Simulation summary

Compound; Symmetry; System; Functional; Remark; Result; experimental value
tetragonal Lu3RhNi2; P4/mmm; on the lattice of Sc3RhNi2; HSE06; -; lowest optical phonon frequency at Γ (imaginary shown as negative) 68.99 1/cm; -
hexagonal HfNiBe4; P-6m2; -; r2SCAN; -; net magnetization 0.00 μ_B/atom; -
tetragonal Y2ZrAs3; I4/mmm; -; HSE06; -; "elastic stiffness coefficient c33 233.9 GPa; elastic stiffness coefficient c44 48.00 GPa; Poisson's ratio (Hill) 0.225; v_L (polycrystal) 5.502 km s⁻¹; transverse wave speed c_T in a polycrystalline solid 3.277 km s⁻¹; θ_D from the mean sound velocity 381.2 K"; -
monoclinic Mg8RuGa2; C2/m; -; r2SCAN; -; "elastic shear modulus 28.5 GPa; elastic modulus 72.1 GPa; Poisson's coefficient ν 0.27; ρ_calc 3.38 g/cm³; inverse volume compressibility 51.0 GPa"; -
MgAl2GeN4; I-4; -; PBEsol; -; volume per atom 11.1 Å^3/atom; -
monoclinic K3AuI; P21/m; -; r²SCAN+rVV10; -; volume per atom 40.7 Å^3/atom; -
trigonal K2Mg2Si2O7; P-31m; -; DD-r²SCANH; -; "computed maximum gap around the Fermi energy 9.291 eV; computed HOMO-LUMO energy gap ΔE_HL 9.291 eV"; -
LiGaS2; I-42d; -; optB88-vdW; -; volume per atom 20.3 Å^3/atom; LiGaS2 (Pna21): volume = 20.01 Å³/atom (diffraction)
orthorhombic CaAg2GaAl; Imm2; -; r2SCAN; metallic, and in good metals electrons carry most of the heat; "B/G ratio 3.98; v_l 3.89 km s⁻¹; transverse acoustic velocity 1.69 km s⁻¹; Debye velocity 1.91 km s⁻¹; Debye temperature 207 K; κ_L,min 0.54 W m-1 K-1"; -
monoclinic PtSeTe; P21/m; Te-site P, 25% P; vdW-DF-cx; -; N(E) within ~0.4 eV of E_F 0.271 states/eV per atom; -
RbScO2; R-3m; holes; HSE06+SOC; -; "Seebeck coefficient S at T = 900 K and doping concentration 1e+18 cm⁻³ 876 uV/K; Seebeck coefficient S at T = 900 K and doping concentration 1e+19 cm⁻³ 678 uV/K; Seebeck coefficient S at T = 900 K and doping concentration 1e+20 cm⁻³ 480 uV/K; Seebeck coefficient S at T = 900 K and doping concentration 1e+21 cm⁻³ 282 uV/K"; -
trigonal BaBi2O6; P-31m; -; perturbation theory (r²SCAN); -; AMSET input high-frequency relative permittivity 4.0; -
hexagonal Sc2O2S; P63/mmc; -; PBEsol, with HSE06's band energies; -; "acoustic-mode share of the resistance to electron transport, to the nearest 5 percent 0.00 %; electron momentum scattering time 32 fs; electron mobility μ_e along the most favorable axis, from full electron–phonon matrix elements 83 cm²/(V s); magnitude of the thermoelectric power α for electron doping of 10¹⁸ cm⁻³ within that model 460 uV/K; conduction-band density-of-states mass from the HSE06 band structure 1.21 m0; ρ_acoustic/ρ_total for holes, to the nearest 5% 5 %"; -
tetragonal LaRhSbO; P4/nmm; -; r2SCAN; -; "n(Sb 5s) per atom summed over filled states 1.6; band center ε_5s − E_F of occupied Sb states -10.41 eV; n(Sb 5p) per atom summed over filled states 3.4; band center ε_5p − E_F of occupied Sb states -3.83 eV; n(O 2p) per atom summed over filled states 4.7; band center ε_2p − E_F of occupied O states -4.59 eV"; -
orthorhombic BaCdO2; Pnma; -; r2SCAN; -; formation energy per atom -2.06 eV/atom; -
trigonal Na2PtO2; P-3m1; -; HSE06; -; computed band-gap energy 0.00 eV; -